According to PET-OMat-S (machine-learned potential), Ti₄MoWAl₆ in #12 (under uniaxial strain of -0.8% in the [010] direction) (remark: without LO-TO splitting) has a top zone-centre optical mode of 347 cm-1.

When PtS2 (P-3m1) is measured, the highest zone-centre phonon is 343 cm⁻¹ (film, Raman). At the r2SCAN+rVV10 level, PtS₂ (platinum disulfide) in #166 (remark: without LO-TO splitting) shows a top zone-centre optical mode of 347 cm-1.

At the PBEsol level, LiScRhPt in #216 (remark: without LO-TO splitting) shows a top zone-centre optical mode of 409 cm-1.

According to MACE-MPA-0 (machine-learned potential), Hf4NiPd7Zn4 in P-43m (remark: without LO-TO splitting) has a top zone-centre optical mode of 166 cm-1.

At the MACE-MPA-0 (machine-learned potential) level, Ti7Co in Pm-3 (remark: without LO-TO splitting) shows a top zone-centre optical mode of 284 cm-1.

At the r2SCAN+rVV10 level, Mo₂TeSe₃ in #187 (remark: without LO-TO splitting) shows a top zone-centre optical mode of 349 cm-1.

At the PET-MAD-S 1.6 (machine-learned potential) level, Ga₂Al₂N₃As in #156 (+2% equibiaxial strain in (0001)) (remark: without LO-TO splitting) shows a top zone-centre optical mode of 714 cm-1.

At the PET-OMat-S (machine-learned potential) level, La₂GaAl₂Ge in #187 (remark: without LO-TO splitting) shows a top zone-centre optical mode of 336 cm-1.

At the PET-OMAD-S (machine-learned potential) level, ScZrV₂Bi₂ in #107 (remark: without LO-TO splitting) shows a top zone-centre optical mode of 273 cm-1.

At the r2SCAN level, Al₄Se₃O₂ in #12 (remark: without LO-TO splitting) shows a top zone-centre optical mode of 663 cm-1.

According to r2SCAN, Ho₂Te₄O₁₁ in #15 (remark: without LO-TO splitting) has a top zone-centre optical mode of 792 cm-1.

According to r2SCAN, Bi2ZnPtO6 in P21/c (remark: without LO-TO splitting) has a top zone-centre optical mode of 617 cm-1.